r2SCAN+rVV10 with HSE06 band edges predicts that an anti-ThCr2Si2-type La2BiO2(101)/monoclinic ZrO2(110) Schottky contact (remark: this method failed a lab check: a barrier's change between two metals on one substrate) has a Schottky barrier to the conduction band of 0.78 eV and a Schottky barrier to the valence band of 4.42 eV.

r2SCAN predicts that Sc2Nb3Ge4 [Pnma] has a bulk modulus K of 145 GPa.

r2SCAN+rVV10 predicts that a neutral oxygen vacancy in Ta2W2O11 [R-3m] (Wyckoff position 6c at (0, 0, 0.32), O-rich limit) has a defect formation energy of 5.08 eV.

HSE06 predicts that Zn3NF3 [Pm-3m] has a computed smallest direct gap of 4.49 eV and a computed band gap including spin-orbit coupling of 2.92 eV.

r2SCAN gives sodalite-type tetracalcium trialuminate a lattice thermal conductivity along the a axis at 300 K from the Boltzmann transport equation with r2SCAN of 6.15 W/(m·K), a lattice thermal conductivity along the b axis at 300 K (BTE, r2SCAN) of 6.15 W/(m·K), a c-axis κ_lat at 300 K from first-principles Boltzmann transport (r²SCAN) of 6.15 W/(m·K), a phonon mean-free-path at a normalised accumulated thermal conductivity of 0.5 at 300 K (Peierls–Boltzmann equation, r²SCAN) of 50.6 nm, a mean κ_lat at 300 K with no phonon–isotope scattering (r2SCAN phonon BTE) of 6.76 W/(m·K) and a four-phonon scattering rate of heat-carrying phonons normalized to their total rate at 300 K (Boltzmann equation, r2SCAN functional) of 6.7 %.

HSE06 predicts that La2TiZnAs2O2 [P-4m2] has a computed bandgap energy of 0.00 eV.

r2SCAN predicts that the chlorine interstitial in Ba2Pd9Sb3 [C2/c] has a Cl–host binding energy for a single guest atom of 0.67 eV, an excess volume of the cell with one added Cl atom over the pristine cell of 24.1 Å3 and a net spin moment change of the simulation cell after inserting one chlorine atom of 0.00 Bohr magnetons.

r2SCAN predicts that TaMo4 [I4/mmm] has a DOS(E_F) of 0.37 per eV per atom.

PBEsol predicts that Mg3Y3PdCu2 [P-62m] has an enthalpy of formation of -0.34 eV/atom.

PBEsol predicts that BeZn4Se3Te2 [Imm2] (uniaxial [010] strain of -1.5%) has an E_strain of 1.357 meV/atom and a σ (uniaxial, tension positive) of -1.250 GPa.

r2SCAN+U predicts that the (1 0 0) Y3Ti4O12 surface [Pnma] (outermost layer 2 O, subsurface Y and O) has an average surface stress (f_xx + f_yy)/2 (positive in tension) of -0.7 N/m.

AM05 gives LiBaSb [P63/mmc] a mean atomic volume of 31.2 A^3/atom. In experiments on it, the volume is 31.22 Å³/atom (293 K, diffraction).